| Compound | Symmetry | Theory | Result | expt. |
|---|---|---|---|---|
| TiCu4In | F-43m | r²SCAN | shear elastic modulus 58.0 GPa; E 152 GPa; Poisson's ratio 0.31; density 8.34 g/cm^3; inverse volume compressibility 136 GPa; A^U 0.23 | - |
| AgIn(SeO$_{4}$)$_{2}$ | C2/m, no. 12 | r²SCAN | shear elastic modulus 20.5 GPa; E 52.4 GPa; Poisson's ratio 0.28; density 4.82 g/cm^3; inverse volume compressibility 28.6 GPa; A^U 2.1 | - |
| K$_{6}$Ti$_{2}$O$_{7}$ | P2$_{1}$/c, no. 14 | r²SCAN | shear elastic modulus 18.1 GPa; E 46.7 GPa; Poisson's ratio 0.29; density 2.57 g/cm^3; inverse volume compressibility 36.3 GPa; A^U 0.21 | - |
| ScMn$_{2}$Ga$_{5}$ | I4/mmm, no. 139 | r²SCAN | shear elastic modulus 64.0 GPa; E 154 GPa; Poisson's ratio 0.21; density 6.73 g/cm^3; inverse volume compressibility 87.7 GPa; A^U 0.02 | - |
| HfAl$_{4}$C$_{4}$ | P$\bar{3}$m1, no. 164 | r²SCAN | shear elastic modulus 134 GPa; E 324 GPa | - |
| (VO)2F4·3H2O | C2/c | r²SCAN+U+rVV10 | shear elastic modulus 22.0 GPa; E 55.4 GPa; Poisson's ratio 0.26; density 2.80 g/cm^3; inverse volume compressibility 36.2 GPa; A^U 0.49 | - |
| La2RuN3 | Immm | r²SCAN | shear elastic modulus 84 GPa; E 214 GPa | - |
| LaMgIn$_{4}$O$_{8}$ | R3m, no. 160 | r²SCAN | shear elastic modulus 35.0 GPa; E 96.8 GPa; Poisson's ratio 0.38; density 6.27 g/cm^3; inverse volume compressibility 136 GPa; A^U 0.67 | - |
| Li$_{2}$MgGeSe$_{4}$ | Pmn2$_{1}$, no. 31 | r²SCAN+rVV10 | shear elastic modulus 15 GPa; E 39 GPa | - |
| Nb$_{3}$Co$_{3}$C | Fd$\bar{3}$m, no. 227 | r²SCAN | shear elastic modulus 88 GPa | - |
| CaMnZnP$_{2}$ | P3m1, no. 156 | r²SCAN | shear elastic modulus 49 GPa; E 118 GPa | - |
| Sr$_{10}$MgRu$_{4}$O$_{20}$ | I4/m, no. 87 | r²SCAN | shear elastic modulus 75.2 GPa; E 190 GPa; Poisson's ratio 0.26; density 5.63 g/cm^3; inverse volume compressibility 134 GPa; A^U 0.13 | - |
| FeCoGe4 (iron cobalt germanide) | I4/mcm, no. 140 | r²SCAN | shear elastic modulus 60.6 GPa; E 155 GPa; Poisson's ratio 0.28; density 7.81 g/cm^3; inverse volume compressibility 117 GPa; A^U 1.1 | - |
| BaCa$_{2}$Zn$_{3}$Te$_{2}$O$_{12}$ | I4$_{1}$/acd, no. 142 | r²SCAN | shear elastic modulus 56 GPa; E 144 GPa | - |
| LaFeGa3 | Pm-3m | r²SCAN | shear elastic modulus 48.2 GPa; E 120 GPa; Poisson's ratio 0.24; density 6.81 g/cm^3; inverse volume compressibility 77.6 GPa; A^U 2.1 | - |
| Mg$_{2}$Au$_{2}$Ga$_{3}$ | C2/m, no. 12 | r²SCAN | shear elastic modulus 25.0 GPa; E 68.1 GPa; Poisson's ratio 0.36; density 8.48 g/cm^3; inverse volume compressibility 81.8 GPa; A^U 0.63 | - |
| CsPd$_{2}$P$_{2}$ | I4/mmm, no. 139 | r²SCAN | shear elastic modulus 21 GPa; E 53 GPa | - |
| V2MnRu5 | I4/mmm | r²SCAN | shear elastic modulus 84.1 GPa; E 227 GPa; Poisson's ratio 0.35; density 10.2 g/cm^3; inverse volume compressibility 249 GPa; A^U 3.6 | - |
| Cu2PtSc3O6 | P-3m1 | r²SCAN | shear elastic modulus 52 GPa; E 140 GPa | - |
| HgBiAs | P3m1, no. 156 | r²SCAN+rVV10 | shear elastic modulus 14 GPa; E 36 GPa | - |
| Cu$_{2}$In$_{2}$O$_{5}$ | Pna2$_{1}$, no. 33 | r²SCAN | shear elastic modulus 58.1 GPa; E 154 GPa; Poisson's ratio 0.32; density 6.77 g/cm^3; inverse volume compressibility 144 GPa; A^U 0.58 | - |
| WMo$_{2}$Fe | Cmmm, no. 65 | r²SCAN | shear elastic modulus 118 GPa; E 304 GPa; Poisson's ratio 0.29; density 12.1 g/cm^3; inverse volume compressibility 245 GPa; A^U 0.03 | - |
| La$_{2}$SnSe | R$\bar{3}$m, no. 166 | r²SCAN+rVV10 | shear elastic modulus 28 GPa; E 71 GPa | - |
| BiBr$_{3}$ | C2/m, no. 12 | r²SCAN+rVV10 | shear elastic modulus 6.2 GPa; E 15.7 GPa; Poisson's ratio 0.28; density 5.28 g/cm^3; inverse volume compressibility 11.6 GPa; A^U 0.20 | BiBr3 (P21/c): density = 5.6 g/cm³ |
| Sr$_{2}$ZnAs$_{2}$ | Cmc2$_{1}$, no. 36 | r²SCAN+rVV10 | shear elastic modulus 28.5 GPa; E 71.4 GPa; Poisson's ratio 0.25; density 4.84 g/cm^3; inverse volume compressibility 47.2 GPa; A^U 0.67 | - |
| Ni$_{4}$IrPd$_{3}$ | I4/mmm, no. 139 | r²SCAN | shear elastic modulus 81.8 GPa; E 217 GPa; Poisson's ratio 0.33; density 12 g/cm^3; inverse volume compressibility 206 GPa; A^U 1.1 | - |
| AlAsO$_{4}$ | I4$_{1}$md, no. 109 | r²SCAN | shear elastic modulus 152 GPa; E 375 GPa; Poisson's ratio 0.23; density 5.12 g/cm^3; inverse volume compressibility 228 GPa; A^U 1.0 | AlAsO4 (low-quartz type, P3121): bulk modulus = 36 GPa (single crystal, single-crystal X-ray diffraction in diamond-anvil cell); AlAsO4 (trigonal, P3121): density = 3.359 g/cm³ |
| TiTa5W6 | Immm | r²SCAN | shear elastic modulus 70.5 GPa; E 193 GPa; Poisson's ratio 0.37; density 17.1 g/cm^3; inverse volume compressibility 247 GPa; A^U 0.04 | - |
| Rh2PtInB | P4/mmm | r²SCAN | shear elastic modulus 75.5 GPa; E 202 GPa; Poisson's ratio 0.34; density 12.3 g/cm^3; inverse volume compressibility 211 GPa; A^U 0.86 | - |
| AgZn$_{6}$Al$_{5}$ | C2/m, no. 12 | r²SCAN | shear elastic modulus 32.1 GPa; E 86.1 GPa; Poisson's ratio 0.34; density 5.72 g/cm^3; inverse volume compressibility 90.2 GPa; A^U 1.6 | - |
| ZnV3O8 | Iba2 | r²SCAN | shear elastic modulus 46 GPa; E 122 GPa | - |
| NiGaSn | F-43m | r²SCAN | shear elastic modulus 45 GPa; E 118 GPa | - |